compound	volume of the conventional unit cell (lab-measured) [Å³]
FeTaB (ZrNiAl type, P-62m, Z = 3, X-ray diffraction)	99.08
C3H4O3N (P-1, 22 atoms per cell, 293 K, diffraction)	206.3
Nb2PC (P63/mmc, 8 atoms per cell)	107.1
C12H8Cl2MnN4Se2 (P-1, Z = 1, 100 K, diffraction)	360.3
KMgF3 (Pm-3m, Z = 1, diffraction)	63.33
Cs2SO4 (Pnma, Z = 4, diffraction)	560.1
SrAl12O19 (magnetoplumbite, P63/mmc, 64 atoms per cell)	590.4
Zr4Pt2N (Fd-3m, Z = 16, powder, X-ray diffraction)	1920
SiO2 (LHP tridymite, P6322, 12 atoms per cell, high-temperature phase, listed with 400 C)	182.4
DyRhIn5 (P4/mmm, 7 atoms per cell, single crystal, single-crystal X-ray diffraction)	155.8
KVF3 (cubic perovskite, Pm-3m, 5 atoms per cell)	70.5
Cs2NaTiF6 (P-3m1, Z = 3, diffraction)	524.2